Computed values

r²SCAN+rVV10 predicts that tetragonal HgF (I4/mmm) has a modulus of rigidity (G) of 17.3 GPa, a Young's modulus (Y) of 47.2 GPa, a lateral contraction ratio ν of 0.36, a density of 10.3 g/cm^3, a bulk modulus of elasticity of 43.5 GPa and an elastic anisotropy (universal index) of 3.2. In experiments on it, the density is 8.73 g/cm³ (given as specific gravity).

DFT-r2SCAN predicts that cubic TbY7H16 (Fm-3m) has a modulus of rigidity (G) of 54 GPa and a Young's modulus (Y) of 134 GPa.

DFT-r2SCAN predicts that orthorhombic Pt2Ga (Pmma) has a modulus of rigidity (G) of 74.2 GPa, a Young's modulus (Y) of 199 GPa, a lateral contraction ratio ν of 0.34, a density of 17.1 g/cm^3, a bulk modulus of elasticity of 211 GPa and an elastic anisotropy (universal index) of 0.24.

DFT-r2SCAN gives orthorhombic TiCoSn (Pnma) a modulus of rigidity (G) of 52.2 GPa, a Young's modulus (Y) of 136 GPa, a lateral contraction ratio ν of 0.30, a density of 7.52 g/cm^3, a bulk modulus of elasticity of 107 GPa and an elastic anisotropy (universal index) of 0.79.

DFT-PBEsol predicts that MgIr2P2 (P3221) has a modulus of rigidity (G) of 22 GPa and a Young's modulus (Y) of 62 GPa.

DFT-r2SCAN gives orthorhombic HoB3 (Pmc21) a modulus of rigidity (G) of 137 GPa and a Young's modulus (Y) of 323 GPa.

r²SCAN+rVV10 predicts that orthorhombic ZnBeTe2 (Pna21) has a modulus of rigidity (G) of 32.5 GPa, a Young's modulus (Y) of 81.8 GPa, a lateral contraction ratio ν of 0.26, a density of 5.46 g/cm^3, a bulk modulus of elasticity of 56.2 GPa and an elastic anisotropy (universal index) of 0.22.

r²SCAN+rVV10 predicts that spinel Y2CdS4 has a modulus of rigidity (G) of 23.3 GPa, a Young's modulus (Y) of 63.0 GPa, a lateral contraction ratio ν of 0.35, a density of 3.95 g/cm^3, a bulk modulus of elasticity of 70.0 GPa and an elastic anisotropy (universal index) of 0.55. As measured, it has a density of 3.94 g/cm³ (spinel, calculated from X-ray cell).

DFT-PBEsol gives tetragonal SrNi2GeAs (I4mm) a modulus of rigidity (G) of 40 GPa and a Young's modulus (Y) of 104 GPa.

DFT-r2SCAN gives orthorhombic ZnCrO4 (Cmcm) a modulus of rigidity (G) of 42.9 GPa, a Young's modulus (Y) of 109 GPa, a lateral contraction ratio ν of 0.27, a density of 4.21 g/cm^3, a bulk modulus of elasticity of 74.2 GPa and an elastic anisotropy (universal index) of 0.39.

DFT-r2SCAN predicts that cubic BaZn3P3 (Pm-3n) has a modulus of rigidity (G) of 13.2 GPa, a Young's modulus (Y) of 37.2 GPa, a lateral contraction ratio ν of 0.41, a density of 4.72 g/cm^3, a bulk modulus of elasticity of 67.9 GPa and an elastic anisotropy (universal index) of 1.1.

r²SCAN+rVV10 gives orthorhombic SeOF2 (Pca21) a modulus of rigidity (G) of 7 GPa and a Young's modulus (Y) of 19 GPa.

DFT-r2SCAN predicts that orthorhombic Pt3Cu5 (Cmmm) has a modulus of rigidity (G) of 60.0 GPa, a Young's modulus (Y) of 164 GPa, a lateral contraction ratio ν of 0.37, a density of 14.4 g/cm^3, a bulk modulus of elasticity of 202 GPa and an elastic anisotropy (universal index) of 1.5.

DFT-r2SCAN gives SrMg3Pt (P21/m) a modulus of rigidity (G) of 12.7 GPa, a Young's modulus (Y) of 34.2 GPa, a lateral contraction ratio ν of 0.35, a density of 4.78 g/cm^3, a bulk modulus of elasticity of 37.4 GPa and an elastic anisotropy (universal index) of 5.3.

r²SCAN+U gives tetragonal NiCoGaO4 (P4122) a modulus of rigidity (G) of 93.8 GPa, a Young's modulus (Y) of 245 GPa, a lateral contraction ratio ν of 0.31, a density of 6.17 g/cm^3, a bulk modulus of elasticity of 209 GPa and an elastic anisotropy (universal index) of 0.23.

r²SCAN+rVV10 gives Pd2IrSe6 (C2/m) a modulus of rigidity (G) of 31.6 GPa, a Young's modulus (Y) of 81.6 GPa, a lateral contraction ratio ν of 0.29, a density of 8.14 g/cm^3, a bulk modulus of elasticity of 57.9 GPa and an elastic anisotropy (universal index) of 1.7.

DFT-r2SCAN gives orthorhombic Ba3ZnGe2 (Pnma) a modulus of rigidity (G) of 13 GPa and a Young's modulus (Y) of 34 GPa.

r²SCAN+rVV10 predicts that trigonal Ga2SnS3 (P3m1) has a modulus of rigidity (G) of 17 GPa and a Young's modulus (Y) of 42 GPa.

DFT-r2SCAN predicts that cubic MnIrBe2 (Fm-3m) has a modulus of rigidity (G) of 115 GPa and a Young's modulus (Y) of 287 GPa.

DFT-r2SCAN gives tetragonal TbB2C2 (P4/mbm) a modulus of rigidity (G) of 135 GPa and a Young's modulus (Y) of 327 GPa.

DFT-r2SCAN gives hexagonal Y2MgN (P63/mmc) a modulus of rigidity (G) of 34.5 GPa, a Young's modulus (Y) of 88.1 GPa, a lateral contraction ratio ν of 0.27, a density of 4.06 g/cm^3, a bulk modulus of elasticity of 64.5 GPa and an elastic anisotropy (universal index) of 1.9.

DFT-r2SCAN predicts that Ba2MgPt4Ga3 (P-4m2) has a modulus of rigidity (G) of 17.2 GPa, a Young's modulus (Y) of 48.4 GPa, a lateral contraction ratio ν of 0.41, a density of 10 g/cm^3, a bulk modulus of elasticity of 85.3 GPa and an elastic anisotropy (universal index) of 5.7.

r²SCAN+rVV10 predicts that Bi2Te3 (P-3m1) has a modulus of rigidity (G) of 14.4 GPa, a Young's modulus (Y) of 36.9 GPa, a lateral contraction ratio ν of 0.28, a density of 7.46 g/cm^3, a bulk modulus of elasticity of 27.3 GPa and an elastic anisotropy (universal index) of 0.65. Experiment gives Bi2Te3 (R-3m) a shear modulus of 18 GPa (polycrystal, 300 K, resonant ultrasound), a Young's modulus of 47 GPa (polycrystal, 300 K, resonant ultrasound) and a bulk modulus of 37.4 GPa (at room temperature). Experiment gives Bi2Te3 (tellurobismuthite, Bi2Te2S type, R-3m) a density of 7.862 g/cm³ (298 K, X-ray diffraction).

DFT-r2SCAN gives monoclinic Ca2Ag2In (C2/c) a modulus of rigidity (G) of 18.7 GPa, a Young's modulus (Y) of 49.7 GPa, a lateral contraction ratio ν of 0.33, a density of 5.45 g/cm^3, a bulk modulus of elasticity of 47.4 GPa and an elastic anisotropy (universal index) of 0.31.

DFT-r2SCAN predicts that SrPd2Ga3 (Cmcm) has a modulus of rigidity (G) of 25.0 GPa, a Young's modulus (Y) of 68.4 GPa, a lateral contraction ratio ν of 0.37, a density of 7.35 g/cm^3, a bulk modulus of elasticity of 83.4 GPa and an elastic anisotropy (universal index) of 2.2.

r²SCAN+U predicts that Ba4CaCu2Fe4F28 (C2) has a modulus of rigidity (G) of 18.3 GPa, a Young's modulus (Y) of 48.2 GPa, a lateral contraction ratio ν of 0.32, a density of 4.49 g/cm^3, a bulk modulus of elasticity of 43.6 GPa and an elastic anisotropy (universal index) of 0.96.

r²SCAN+U gives hexagonal CsCrF4 (P-62m) a modulus of rigidity (G) of 21.7 GPa, a Young's modulus (Y) of 54.2 GPa, a lateral contraction ratio ν of 0.25, a density of 4.19 g/cm^3, a bulk modulus of elasticity of 32.1 GPa and an elastic anisotropy (universal index) of 1.6.

r²SCAN+U predicts that monoclinic Rb3MoO4 (P21/c) has a modulus of rigidity (G) of 9 GPa and a Young's modulus (Y) of 24 GPa.

r²SCAN+rVV10 predicts that bayerite Al(OH)3 (P21/c) has a modulus of rigidity (G) of 27 GPa and a Young's modulus (Y) of 71 GPa.

DFT-r2SCAN predicts that rhombohedral Y2Zr3Zn2 (R3m) has a modulus of rigidity (G) of 39.5 GPa, a Young's modulus (Y) of 101 GPa, a lateral contraction ratio ν of 0.28, a density of 6.04 g/cm^3, a bulk modulus of elasticity of 76.3 GPa and an elastic anisotropy (universal index) of 0.50.

DFT-r2SCAN predicts that L10 MnAl has a modulus of rigidity (G) of 82.7 GPa, a Young's modulus (Y) of 193 GPa, a lateral contraction ratio ν of 0.17, a density of 4.90 g/cm^3, a bulk modulus of elasticity of 94.6 GPa and an elastic anisotropy (universal index) of 1.3. Experiment gives MnAl (τ (L1_0), P4/mmm) a density of 5.2 g/cm³.

r²SCAN+rVV10 gives rhombohedral Ni3PtSe8 (R-3m) a modulus of rigidity (G) of 16.2 GPa, a Young's modulus (Y) of 43.7 GPa, a lateral contraction ratio ν of 0.35, a density of 6.90 g/cm^3, a bulk modulus of elasticity of 37.2 GPa and an elastic anisotropy (universal index) of 17.